Computed values

r2SCAN+U predicts that rhombohedral Mn2O6ReTi (R3, no. 146) has a site magnetic moment (max.) of 4.11 μ_B, a magnetization of 0.73 T and an energy by which FM order is favored over the best competing order of -144.1 meV per magnetic atom.
r2SCAN predicts that tetragonal MnNa2Se4Si (I-4, no. 82) has a site magnetic moment (max.) of 4.28 μ_B, a magnetization of 0.00 T and an energy by which FM order is favored over the best competing order of -8.2 meV per magnetic atom.
r2SCAN+rVV10 predicts that monoclinic CaCuGe2O6 (C2/c, no. 15) has a site magnetic moment (max.) of 0.71 μ_B, a magnetization of 0.00 T and an energy by which FM order is favored over the best competing order of -4 meV per magnetic atom.
r2SCAN+U gives SrPrCrO4 (I4mm) (remark: 4f moments left out) a site magnetic moment (max.) of 2.32 μ_B, a magnetization of 0.00 T and an energy by which FM order is favored over the best competing order of -82 meV per magnetic atom.
r2SCAN+rVV10 gives MnCrO4 (Cmmm) a site magnetic moment (max.) of 2.42 μ_B, a magnetization of 0.00 T, an unsigned degree of spin polarisation at E_F of 0.0 % and an energy by which FM order is favored over the best competing order of -15 meV per magnetic atom. Experimentally, Mn0.5Cr0.5O2 (alloy, orthorhombically distorted rutile, CaCl2 type, Pnnm) has a saturation moment per atom of 0.107 μB.
r2SCAN gives tetragonal Be2Co5P (I4/mmm, no. 139) a site magnetic moment (max.) of 2.14 μ_B, a magnetization of 0.88 T, an unsigned degree of spin polarisation at E_F of 71 % and an energy by which FM order is favored over the best competing order of 72 meV per magnetic atom.
PBE gives orthorhombic BeEuO2 (Cmce, no. 64) a site magnetic moment (max.) of 6.65 μ_B, a magnetization of 1.76 T and an energy by which FM order is favored over the best competing order of 9 meV per magnetic atom.
r2SCAN+U predicts that rhombohedral C2MnNa2O6 (R-3, no. 148) has a site magnetic moment (max.) of 4.28 μ_B, a magnetization of 0.00 T and an energy by which FM order is favored over the best competing order of -6 meV per magnetic atom.
r2SCAN gives tetragonal ordered Ba0.5Sr0.5VO3 (P4/mmm, no. 123) a site magnetic moment (max.) of 0.83 μ_B, a magnetization of 0.20 T, an unsigned degree of spin polarisation at E_F of 100 % and an energy by which FM order is favored over the best competing order of 10 meV per magnetic atom.
PBE gives monoclinic Gd2MoO5 (C2/m, no. 12) a site magnetic moment (max.) of 6.80 μ_B, a magnetization of 0.00 T and an unsigned degree of spin polarisation at E_F of 0.0 %.
r2SCAN predicts that hexagonal AsNiU (P63/mmc, no. 194) has a site magnetic moment (max.) of 2.49 μ_B, a magnetization of 0.54 T, an unsigned degree of spin polarisation at E_F of 36 % and an energy by which FM order is favored over the best competing order of 20 meV per magnetic atom.
r2SCAN gives tetragonal CuNiS4W (P-42c, no. 112) (remark: the magnetic order is undecided) a site magnetic moment (max.) of 0.72 μ_B, a magnetization of 0.00 T and an energy by which FM order is favored over the best competing order of -0.6 meV per magnetic atom.
PBEsol gives Ti2Be3Zn (R-3m) a site magnetic moment (max.) of 0.76 μ_B, a magnetization of 0.36 T, an unsigned degree of spin polarisation at E_F of 2 % and an energy by which FM order is favored over the best competing order of 24 meV per magnetic atom.
r2SCAN+U+rVV10 predicts that monoclinic CrF5Ti (C2/c, no. 15) has a site magnetic moment (max.) of 3.03 μ_B, a magnetization of 0.00 T and an energy by which FM order is favored over the best competing order of -11.9 meV per magnetic atom. In the lab, CrF5Ti (C2/c) shows a saturation moment per atom of 0.254 μB (spontaneous, extrapolated to 0 K).
r2SCAN+rVV10 gives orthorhombic CoTe2 (Pnnm, no. 58) a site magnetic moment (max.) of 1.15 μ_B, a magnetization of 0.18 T, an unsigned degree of spin polarisation at E_F of 100 % and an energy by which FM order is favored over the best competing order of 87 meV per magnetic atom.
r2SCAN gives Co2TaAl (Fm-3m) a site magnetic moment (max.) of 1.18 μ_B, a magnetization of 0.45 T, an unsigned degree of spin polarisation at E_F of 100 % and an energy by which FM order is favored over the best competing order of 131 meV per magnetic atom. Experiment gives it an ordered moment of 0.75 μB (for Co) and a saturation moment per atom of 0.375 μB (L2_1).